{"compound": "monoclinic NaBaScSi2O7", "space_group": "#11", "system": "hydrogen substitutional on oxygen (site 1 of 5), site fraction 1/14", "method": "HSE06", "lattice constant a [Å]": 6.964, "lattice constant b [Å]": 5.635, "lattice constant c [Å]": 8.992, "mean distance from the doped site to its 2 nearest neighbours [Å]": 1.875, "change in volume per atom [%]": 1.669}
{"compound": "dwornikite (NiSO4·H2O)", "method": "r²SCAN", "lattice constant a [Å]": 6.751, "lattice constant b [Å]": 7.678, "lattice constant c [Å]": 7.387, "cell angle β [degrees]": 116.89, "experiment": "a = 6.829, b = 7.605, c = 7.463 Å (monoclinic kieserite type (alpha), single crystal, 293 K, C2/c setting, single-crystal XRD, on the paper's own axes)"}
{"compound": "CoSn-type RhPb", "method": "BLYP", "lattice constant a [Å]": 5.885, "lattice constant c [Å]": 4.612, "experiment": "a = 5.678, c = 4.428 Å (CoSn type, X-ray diffraction)"}
{"compound": "tetragonal Rb2MgZnF6", "space_group": "#123", "method": "r²SCAN", "lattice constant a [Å]": 5.772, "lattice constant c [Å]": 4.080}
{"compound": "WTiV2O8", "space_group": "Cmmm", "system": "Ta substituting for V, 1 in 4", "method": "r²SCAN", "lattice constant a [Å]": 6.561, "lattice constant b [Å]": 6.644, "lattice constant c [Å]": 5.918, "mean distance from the doped site to its 6 nearest neighbours [Å]": 1.984, "change in volume per atom [%]": 2.569}
{"compound": "rhombohedral LiBaB9O15", "space_group": "#167", "method": "B3LYP", "lattice constant a [Å]": 11.148, "lattice constant c [Å]": 17.130, "experiment": "a = 10.964, c = 17.033 Å (293 K, diffraction)"}
{"compound": "orthorhombic ScHSSe", "space_group": "#36", "method": "r²SCAN+D3(BJ)", "lattice constant a [Å]": 3.814, "lattice constant b [Å]": 17.80, "lattice constant c [Å]": 5.074, "density [g/cm³]": 3.027, "mean distance to the nearest neighbour [Å]": 2.005, "shortest distance from S to its first shell of neighbours [Å]": 2.539}
{"compound": "rhombohedral Cd2HgZn2Te5", "space_group": "#160", "method": "r²SCAN", "lattice constant a [Å]": 4.509, "lattice constant c [Å]": 55.51, "density [g/cm³]": 6.086, "mean distance to the nearest neighbour [Å]": 2.735}
{"compound": "hexagonal WNb2S6", "space_group": "#187", "system": "under 0.5 GPa", "method": "r²SCAN+D3(BJ)", "lattice constant a [Å]": 3.269, "lattice constant c [Å]": 18.55, "density [g/cm³]": 5.436, "mean distance to the nearest neighbour [Å]": 2.444, "shortest distance from S to its first shell of neighbours [Å]": 2.426, "longest distance from S to its first shell of neighbours [Å]": 2.458}
{"compound": "rhombohedral Ta2Ti3C5", "space_group": "#166", "system": "nitrogen substitutional on carbon (next to 6 Ti), site fraction 1/20", "method": "r²SCAN", "lattice constant a [Å]": 3.103, "lattice constant c [Å]": 37.87, "mean distance from the doped site to its 6 nearest neighbours [Å]": 2.176, "change in volume per atom [%]": -0.347}
{"compound": "monoclinic FeTeSe", "space_group": "#10", "system": "bromine substitutional on selenium, site fraction 1/8", "method": "PBEsol", "lattice constant a [Å]": 5.056, "lattice constant b [Å]": 3.699, "lattice constant c [Å]": 5.959, "mean distance from the doped site to its 3 nearest neighbours [Å]": 2.461, "change in volume per atom [%]": 1.260}
{"compound": "monoclinic Ni2Al9", "space_group": "#14", "method": "r²SCAN", "lattice constant a [Å]": 6.145, "lattice constant b [Å]": 6.224, "lattice constant c [Å]": 8.603}
{"compound": "rhombohedral Cr2O3", "space_group": "#167", "method": "LDA", "lattice constant a [Å]": 4.720, "lattice constant c [Å]": 13.778, "experiment": "a = 4.959 Å (corundum, 298 K)"}
{"compound": "geikielite (MgTiO3)", "method": "SCAN", "lattice constant a [Å]": 5.040, "lattice constant c [Å]": 13.829, "experiment": "a = 5.054, c = 13.898 Å (geikielite, ilmenite type, 299 K, X-ray diffraction)"}
{"compound": "monoclinic HfZrV2Se8", "space_group": "#10", "system": "under 4 GPa", "method": "rev-vdW-DF2", "lattice constant a [Å]": 6.078, "lattice constant b [Å]": 3.515, "lattice constant c [Å]": 11.51, "density [g/cm³]": 6.772, "mean distance to the nearest neighbour [Å]": 2.566, "shortest distance from Hf to its first shell of neighbours [Å]": 2.626}
{"compound": "rhombohedral Hf6NO", "space_group": "#148", "method": "r²SCAN", "lattice constant a [Å]": 5.560, "lattice constant c [Å]": 15.46, "density [g/cm³]": 13.25, "mean distance to the nearest neighbour [Å]": 2.225, "shortest distance between two atoms [Å]": 2.221}